When Ga1 K1 O6 Se2 (Pnma, no. 62) is calculated with r2SCAN, the bulk modulus B0 is 45 GPa.
When Sc1 Se1 Y1 (P4/nmm, no. 129) is calculated with PBEsol, the bulk modulus B0 is 80 GPa.
When VW4Cr3 (P4/mmm) is calculated with r2SCAN, the bulk modulus B0 is 289 GPa.
When B4 Mn1 V1 W1 (Imm2, no. 44) is calculated with r2SCAN, the bulk modulus B0 is 278 GPa.
We ran r2SCAN on Ta2Zn3Al14Si (P4/mmm) and found that its bulk modulus B0 is 106 GPa.
When As3 Ca2 Hf1 Rh4 (P-4m2, no. 115) is calculated with r2SCAN, the bulk modulus B0 is 132 GPa.
We ran r2SCAN on Au1 Rh2 Ru1 (P4/mmm, no. 123) and found that its bulk modulus B0 is 243 GPa.
We ran r2SCAN on Pt3Ge4 (C2/m) and found that its bulk modulus B0 is 129 GPa.
We ran r2SCAN0 on pyrite-type PtSb2 and found that its bulk modulus B0 is 134 GPa.
We ran r2SCAN+rVV10 on Hg1 Mg3 Se4 (Pmn21, no. 31) and found that its bulk modulus B0 is 51 GPa.
When Ag6 Ca1 Cd6 (Immm, no. 71) is calculated with r2SCAN+rVV10, the bulk modulus B0 is 80 GPa.
When Bi2 S3 (R-3c, no. 167) is calculated with r2SCAN+rVV10, the bulk modulus B0 is 58 GPa. As measured, Bi2 S3 (Pnma) has a bulk modulus of 36.6 GPa.
When RbGdZnTe3 (Cmcm) is calculated with r2SCAN+rVV10, the bulk modulus B0 is 23 GPa.
When As4 Ba3 Mn4 Te5 Zn4 (P-4m2, no. 115) is calculated with r2SCAN+rVV10, the bulk modulus B0 is 50 GPa.
We ran r2SCAN on CaScAlSiO6 (C2) and found that its bulk modulus B0 is 118 GPa.
We ran r2SCAN+rVV10 on Ga3 Ta2 Zr3 (P63/mcm, no. 193) and found that its bulk modulus B0 is 148 GPa.
We ran PBEsol on Au8 Mg1 Zn2 (C2/m, no. 12) and found that its bulk modulus B0 is 145 GPa.
We ran rigid-ion Morse (force field) on O9 Sc4 Sr3 (R-3m, no. 166) and found that its bulk modulus B0 is 131 GPa.
When FeCu3 (P4/mmm) is calculated with r2SCAN, the bulk modulus B0 is 161 GPa.
When NaCl-type CaSe is calculated with r2SCANh, the bulk modulus B0 is 52 GPa. When CaSe (Fm-3m) is measured, the bulk modulus is 51 GPa (equation of state).
We ran r2SCAN on Cr1 Nb3 Se6 (P1, no. 1) and found that its bulk modulus B0 is 63 GPa.
When 3R-Ta2CS2 (R-3m) is calculated with r2SCAN+rVV10, the bulk modulus B0 is 77 GPa.
We ran r2SCAN+U on Ca1 Ni2 O6 Ru1 (R3, no. 146) and found that its bulk modulus B0 is 153 GPa.
We ran r2SCAN on CoRhIr4 (Pmmn) and found that its bulk modulus B0 is 325 GPa.